{"formula": "rhombohedral Cs₃Ir₂O₆", "sg": "R3̄", "xc": "DFT-r2SCAN", "hole mass (along c) [m_e]": 0.62}
{"formula": "tetragonal Fe₈Sn", "sg": "I4/mmm", "xc": "DFT-r2SCAN", "net magnetic moment [μB/atom]": 2.4}
{"formula": "rhombohedral MnCo₃", "sg": "R3̄m", "xc": "optB86b-vdW", "net magnetic moment [μB/atom]": 1.7, "expt.": "Co0.75Mn0.25 (alloy, Fm-3m): saturation moment per atom = 0.5 μB (magnetisation)"}
{"formula": "tetragonal indium(III) telluride (In₂Te₃)", "sg": "I4₁md", "xc": "HSE06 + spin-orbit coupling", "undoped conductivity over relaxation time (a, 900 K) [×10¹⁸ per Ω m s]": 0.00022, "undoped conductivity over relaxation time (c, 900 K) [×10¹⁸ per Ω m s]": 0.00014}
{"formula": "SrPd4AlSn2", "sg": "R-3m", "xc": "DFT-r2SCAN", "absorption of a small sphere in water (400 to 700 nm) [μm²/μm³]": 32, "absorption of a small sphere in water (700 to 1350 nm) [μm²/μm³]": 4.3}
{"formula": "NaCo2Mo2O10H3", "sg": "C2/m", "case": "(001) surface, ending in O over half a plane of Na and Mo", "xc": "r²SCAN+U", "moment within spheres of topmost atoms (Co) [μB]": 2.60}
{"formula": "Sc9Zr4In11", "sg": "Cmmm", "xc": "DFT-r2SCAN", "net magnetic moment [μB/atom]": 0.0}
{"formula": "Ni5GeTe2", "sg": "I4/mmm", "xc": "r²SCAN+rVV10", "net spin moment (with spin-orbit coupling) [μB per formula unit]": 0.00}
{"formula": "orthorhombic La₄Pd₃Ga", "sg": "Pmm2", "xc": "DFT-r2SCAN", "width of hyperbolic range [eV]": 0.00, "mean interband ε2 from 800 to 2500 nm": 39}
{"formula": "monoclinic bismuth phosphate (BiPO₄)", "sg": "P2₁/m", "xc": "DFT-r2SCAN", "bulk modulus [GPa]": 61, "expt.": "BiPO4 (monazite-type monoclinic (phase II), P21/c): bulk modulus = 101 GPa (300 K, high-pressure powder XRD)"}
{"formula": "rhombohedral NiHfF₆", "sg": "R3̄", "xc": "r²SCAN+U", "Neel temperature [K]": 3.4, "mean field temperature [K]": 4.5, "Curie Weiss temperature [K]": -4.6, "magnon bandwidth [meV]": 1.2, "fastest magnon speed [km/s]": 0.81}
{"formula": "orthorhombic TiRuCoAl", "sg": "Pmmm", "xc": "DFT-HSE06", "remark": "doubtful", "theoretical band gap [eV]": 0.3}
{"formula": "tetragonal La₃YSn₁₂", "sg": "P4/mmm", "xc": "DFT-r2SCAN", "states at Fermi level with spin-orbit coupling [per eV per atom]": 0.66}
{"formula": "orthorhombic TmPdAs", "sg": "Pnma", "xc": "DFT-r2SCAN", "density [g/cm³]": 10.46, "energy above competing phases [meV/atom]": 9, "states at Fermi level [per eV per atom]": 0.02}
{"formula": "monoclinic SrCa₃V₄O₁₂", "sg": "Pm", "xc": "r²SCAN+U", "bulk modulus [GPa]": 181}
{"formula": "VRuAuZn", "sg": "F-43m", "xc": "DFT-HSE06", "formation energy [eV/atom]": -0.2}